DFT results

La2ScNiIr2Sn3 in #38; DFT (r2SCAN); EFG tensor eigenvalue Vzz for La 7.02 ×10²¹ V/m²; quadrupole asymmetry parameter for lanthanum 0.65; magnitude of the La quadrupole coupling constant 34.9 MHz; max. NQR freq. (La) 7.15 MHz; EFG tensor eigenvalue Vzz for Sc 2.87 ×10²¹ V/m²; quadrupole asymmetry parameter for scandium 0.93
strontium lutetium oxide SrLu2O4 in #227, at 300 K; DFT (r2SCAN); median mean free path Λ of thermal energy carriers 130 nm; median velocity of the phonons responsible for heat conduction 2.5 km/s; median phonon lifetime (heat-carrying modes) 44 ps
Ba2Sr6Ca3 intermetallic in #166, (10-11)-oriented surface, terminated by Sr over Ca, Ba, Sr, Sr, Sr, Ca and Sr; DFT (r2SCAN); work function 2.67 eV
Sc2Ni2Cu intermetallic in #127; DFT (r2SCAN); plasma frequency 4.13 eV; root mean square (RMS) electron velocity on the Fermi surface 3.80 ×10⁵ m/s; electrical resistivity times electron MFP 12.0 ×10⁻¹⁶ Ω m²; minimum unscreened plasma frequency 4.08 eV; max. plasma freq. 4.24 eV; resistivity–mean free path product along the best axis 11.0 ×10⁻¹⁶ Ω m²
Immm Nb3B4(001) on P-1 HfZrO4(001) [baddeleyite (001)]; r2SCAN+rVV10 with HSE06 band edges (remark: this method failed a lab check: a barrier's change between two metals on one substrate); Schottky barrier to the conduction band 1.33 eV; Schottky barrier to the valence band 4.04 eV
PtSn4 intermetallic in #152, (10-11)-oriented surface; DFT (r2SCAN); work function 4.28 eV [experimental value: PtSn4 (orthorhombic PtSn4, Ccce): work function 4.7 eV (film, (010) face, photoemission secondary electron cut-off)]
Cu2Ga2SeS3 (1 1 -1) surface in #5, terminated by CuGaSeS over Cu, from the bulk band edges; hybrid DFT (HSE06); CBM depth below vacuum 3.89 eV
K2GaCl4F in P4/mmm; r2SCAN+rVV10; per-atom electron population of the occupied Cl(3p) states 5.5; band center ε_3p − E_VBM of occupied Cl states -1.26 eV; per-atom electron population of the occupied F(2p) states 5.6; band center ε_2p − E_VBM of occupied F states -3.48 eV
Ba5Nb4O15 in P-3m1; DFT (r2SCAN); shear elastic modulus 63 GPa; elastic modulus (E) 161 GPa
ordered Cs0.75Na0.25Te in #71; DFT (r2SCAN); electron effective mass 0.28 mₑ
ordered MgS0.5Te0.5 (11-20) surface in #160, 12.8 Å film; hybrid DFT (HSE06); γ_surf 0.31 J/m²
CdRh2O4 in Fd-3m; r2SCAN shifted to the HSE06 gap; long-wavelength refractive index 2.48; electronic contribution to the dielectric constant 6.14; index of refraction n for 589 nm light 2.65; Abbe no. 8.8; photon energy hν at the 1 per micron onset of direct absorption 2.89 eV; calculated onset–gap separation (E_onset − E_gap) 0.14 eV
amorphous Hf58Sr29Al7Zr6 oxide; r2SCAN with HSE06's shift (remark: a learned potential made the glass); calculated optical gap E_opt from Tauc extrapolation 5.388 eV; real part of the refractive index at 633 nm 1.950
potassium sodium manganese chloride K2NaMnCl6 in #87; r2SCAN+U+rVV10; mean atomic volume 24.8 Å3/atom
MgSiO3 in Pbcn; DFT (r2SCAN); band gap pressure coefficient 44.0 meV/GPa; calculated band gap volume deformation potential -5.07 eV; calculated aV (lowest direct gap) -5.07 eV; B 115 GPa [experimental value: bulk modulus 112 GPa (protoenstatite)]
α-quartz SiO2 in P3221, Zr on Si's site next to interstitial K; hybrid DFT (HSE06) (remark: the host may rearrange around Zr_Si–K_i(-1); Zr_Si–K_i(-1) may not be converged; the host may rearrange around K_i(-1)); Eb for Zr_Si^× + K_i′ -> (Zr_Si–K_i)′ (positive = bound) 0.40 eV
terbium molybdenum silicide Tb2Mo3Si4 in #14; DFT (r2SCAN); absorption cross section per unit volume of a small sphere in water from 400 to 700 nm 12 μm²/μm³; absorption cross section per unit volume of a small sphere in water from 700 to 1350 nm 5.0 μm²/μm³
ScRuRhIn intermetallic in #47; DFT (r2SCAN); Drude plasma energy 4.7 eV; ⟨v_F²⟩^(1/2) 0.55 ×10⁶ m/s; Allen–Dynes logarithmically averaged phonon energy 16 meV; root-mean-square phonon energy ħω_2 weighted by electron–phonon coupling 19 meV; λ⟨ω²⟩ 57 meV²; phonon energy at which the cumulative electron-phonon coupling λ(ω) reaches half its total 16 meV
CaC2-type LuC2; r2SCAN+D3; formation energy per atom -0.32 eV/atom [experimental value: formation enthalpy -117 kJ/mol (298 K)]
platinum copper oxide PtCuO2 in #10; SevenNet-l3i5 (machine-learned potential); formation energy per atom -0.41 eV/atom
PtAgBi6 intermetallic in #148, neutral silver vacancy (VAg), 32-atom cell; DFT (r2SCAN); average outward movement of the atoms coordinating the defect site -0.103 Å; max. displacement of host atoms 0.158 Å
Rh3Cu intermetallic in #12; DFT (r2SCAN); free-carrier plasma energy without interband screening 5.94 eV; lowest of the three principal unscreened plasma energies 3.42 eV; position of the lowest plasmon resonance 21.01 eV; Q_LSP (−ε′/ε″) at 633 nm 1.0; solar absorptance αs (opaque) 20 %; VLT (10 nm film) 13 %
Zn2PN3 in Cmc21; DFT (r2SCAN); a 9.329 Å; unit cell dimension b 5.448 Å; c-axis lattice parameter 4.931 Å; crystal density 5.400 g/cm^3; avg. NN distance rNN 1.756 Å; d_min(N–first shell) 1.613 Å [experimental value: a = 9.378, b = 5.477, c = 4.924 Å (powder X-ray diffraction, on the paper's own axes)]
CaSiSe3 in #14; r2SCAN+rVV10; E_hull 76 meV atom⁻¹; energy of cohesion 4.19 eV/atom; crystal density 3.61 g/cm^3